With r2SCAN+rVV10, we obtain for CoAl(110) deposited on Sr-terminated SrZrO$_3$(101) a spacing of 2.36 Å.
Calculations on the nitrogen self-interstitial in orthorhombic N$_4$Zr$_3$ with r2SCAN with HSE06 band edges (remark: further charges may be stable) yield a transition level above valence band (+3/+2) of 0.49 eV, a transition level below conduction band (+3/+2) of 1.49 eV, a transition level above valence band (+2/+1) of 0.51 eV, a transition level below conduction band (+2/+1) of 1.47 eV, a transition level above valence band (+1/-1) of 1.06 eV and a transition level below conduction band (+1/-1) of 0.93 eV.
Calculations on BaCr$_2$S$_4$ [Pmmn] (600 K) with r2SCAN yield a cubic forces at classical thermal displacements percent of harmonic of 23, a four phonon percent of heat carrying phonons scattering of 8 and a tunnelling percent of conductivity of 9.
Calculations on holes in BiTaO4 [P-1] with HSE06 with spin–orbit coupling yield a Seebeck coefficient at 900 K (doping 1e+18 per cm³) of 708 μV/K, a Seebeck coefficient at 900 K (doping 1e+19 per cm³) of 510 μV/K, a Seebeck coefficient at 900 K (doping 1e+20 per cm³) of 312 μV/K and a Seebeck coefficient at 900 K (doping 1e+21 per cm³) of 126 μV/K.
Calculations on cubic CaTiO3 [Pm-3m] with MACE-MPA-0 (a learned potential that was trained on PBE), at its own relaxed structure and not DFT's yield a volume of 12 Å³/atom. When CaTiO3 (Pnma) is measured, the volume is 11.17 Å³/atom (diffraction).
Calculations on MnSi [Pm$\bar{3}$m] with optB88-vdW yield a formation energy of -0.2 eV/atom. In experiments on MnSi (P213), the formation enthalpy is -60.7 kJ/mol (298 K).
Calculations on Sb-121 Mossbauer data on AgCu$_3$Sb$_4$Sr$_2$ [P$\bar{4}$m2] with r2SCAN yield a mean isomer shift against InSb of 0.17 mm/s.
Calculations on Al$_3$Ti$_4$ [P6/mmm] (uniaxially strained by -1% along [11$\bar{2}$0]) with EAM (force field) yield an energy relative to the unstrained cell of 0.734 meV/atom and a uniaxial stress, positive in tension of -1.402 GPa.
With r2SCAN, we obtain for La$_3$ScSn$_2$ [Immm] a resistivity times mean free path along worst axis of 48.1 ×10⁻¹⁶ Ω m² and a spin polarisation of current of 48 %.
Calculations on Hf2AgZn [P4mm] with r2SCAN yield a reflectance (450 nm) of 59 %, a reflectance (550 nm) of 56 %, a reflectance (633 nm) of 53 % and a reflectance (650 nm) of 53 %.
Calculations on CaMg$_9$Pd$_3$ [C2/m] with r2SCAN yield a permittivity at 633 nm (ε1) of -16 and a permittivity at 633 nm (ε2) of 8.3.
Calculations on Mg3BeSeTe3 [Pmm2] with r2SCAN yield a formation energy of -1.0 eV/atom.
Calculations on Hf2N [P-3m1] with WC yield a density of states within about 0.2 eV of the Fermi level of 0.812 states/eV per atom and a mean Fermi velocity of 3.044 10⁵ m/s.
Calculations on ReNi8 [I4/mmm] with MACE-MPA-0 (machine-learned potential) yield a volume of 11 Å³/atom.
With r2SCAN+rVV10, we obtain for Sr2CaSe3 [P-3m1] a rms displacement along one axis at 0 K (Sr) of 0.043 Å, a rms displacement along one axis at 0 K (Ca) of 0.053 Å and a rms displacement along one axis at 0 K (Se) of 0.044 Å.
With r2SCAN, we obtain for LaO$_6$Rh$_2$Sr [Imm2] a field gradient Vzz (Sr) of -6.86 ×10²¹ V/m², a field gradient's asymmetry (Sr) of 0.78, a quadrupole coupling size (Sr) of 50.6 MHz, a highest NQR line (Sr) of 8.00 MHz, a field gradient Vzz (La) of -12.4 ×10²¹ V/m² and a field gradient's asymmetry (La) of 0.91.